DFT results

Within r2SCAN+rVV10 with HSE06 band edges, the orthorhombic AlGaN$_2$(100) [wurtzite (11-20)]/orthorhombic K$_2$S$_3$(010) heterojunction is found to have a barrier height for holes going from AlGaN$_2$ to K$_2$S$_3$ of -1.51 eV and a barrier height for electrons going from K$_2$S$_3$ to AlGaN$_2$ of 0.515 eV.
orthorhombic Y$_5$Au$_2$Te$_2$ in Cmce was studied in r2SCAN+rVV10, where its density of states at the Fermi energy including spin-orbit interaction equals 0.70 per eV per atom.
Within r2SCAN+DMFT at 600 K, orthorhombic perovskite SrTcO$_3$ in Pnma (double counting: following, bands: r2scan, kelvin: 600) is found to have a smaller of the magnetic-ion shares of the valence and conduction band edge states in DMFT, taken as 0 when no gap exists or a wide band sets it of 70 %.
YMoSbO7 in C2/c was studied in r2SCAN+rVV10, where its ρ$_{calc}$ equals 5.42 g/cm^3, its energy above the lowest-energy combination of other phases equals 58 meV/atom and its atomization energy per atom equals 5.71 eV atom⁻¹.
Within r2SCAN+rVV10, monoclinic Rb$_5$AuH$_4$ in C2/m is found to have a hole effective mass along the b axis of 0.80 mₑ, a hole effective mass at 14° from the a* axis of 1.1 mₑ and a hole effective mass at 14° from the c axis of 1.5 mₑ.
Cs2Sc2US6 in C2/m was studied in r2SCAN+rVV10, where its U magnetic moment equals 1.89 Bohr magnetons.
Within r²SCAN, triclinic Ti$_2$Ta$_3$W in P$\bar{1}$ is found to have a formation energy from the elements of -0.01 eV atom⁻¹.
the tetragonal Pb$_2$ZrTiO$_6$(100) [perovskite (110)]/α-Ge$_3$N$_4$(10$\bar{1}$0) interface was studied in r2SCAN+rVV10, where its smallest cross-interface atomic separation equals 1.79 Å.
SrCaMgBi2 in Cmc21 was studied in r2SCAN+rVV10, where its G-modulus equals 23.9 GPa, its modulus of elasticity in tension equals 58.3 GPa, its ν equals 0.22, its ρ$_{calc}$ equals 5.81 g/cm^3, its bulk modulus of elasticity equals 33.2 GPa and its A^U equals 0.54.
Within r²SCAN, monoclinic CsKTl$_2$F$_4$ in P2/m is found to have a principal EFG component V$_{zz}$ at the Cs site of -3.92 ×10²¹ V/m², an EFG asymmetry (Cs) of 0.75, a magnitude of the Cs quadrupole coupling constant of 0.325 MHz, a highest pure quadrupole resonance frequency of cesium of 0.065 MHz, a principal EFG component V$_{zz}$ at the K site of 0.96 ×10²¹ V/m² and an EFG asymmetry (K) of 0.89.
Within DD-RSH-CAM with spin-orbit coupling, monazite-type lanthanum orthovanadate (on the r2SCAN structure) is found to have a theoretical min. direct gap of 6.80 eV.
In experiments on Ba2Cu3O4Cl2 (I4/mmm), the volume is 19.10 Å³/atom (diffraction). tetragonal Ba$_2$Cu$_3$O$_4$Cl$_2$ in I4/mmm was studied in r²SCAN, where its average volume per atom equals 19.4 Å³/atom.
cubic CaSn$_7$ in Fm$\bar{3}$m was studied in r²SCAN, where its density of states at the Fermi energy including spin-orbit interaction equals 0.38 per eV per atom.
monoclinic La$_2$AgIn$_2$ in C2/m was studied in r²SCAN, where its Re ε$_r$ at 633 nm wavelength equals -1.1 and its imaginary part of the dielectric constant at a wavelength of 633 nm equals 18.
La3RuIn in P63/mmc was studied in r²SCAN, where its magnitude of the Ru quadrupole coupling constant equals 183 MHz, its highest pure quadrupole resonance frequency of ruthenium equals 54.8 MHz, its principal EFG component V$_{zz}$ at the In site equals -3.79 ×10²¹ V/m², its EFG asymmetry (In) equals 0.00, its magnitude of the In quadrupole coupling constant equals 70.7 MHz and its highest pure quadrupole resonance frequency of indium equals 11.8 MHz.
tetragonal Sr$_6$Bi$_3$O$_2$ in I4/mmm was studied in r2SCAN+rVV10, where its Fermi-level DOS projected onto Sr 4d orbitals (per eV per Sr atom) equals 0.17, its Fermi-level DOS projected onto Bi 6s orbitals (per eV per Bi atom) equals 0.003, its Fermi-level DOS projected onto Bi 6p orbitals (per eV per Bi atom) equals 1.30 and its Fermi-level DOS projected onto O 2p orbitals (per eV per O atom) equals 0.067.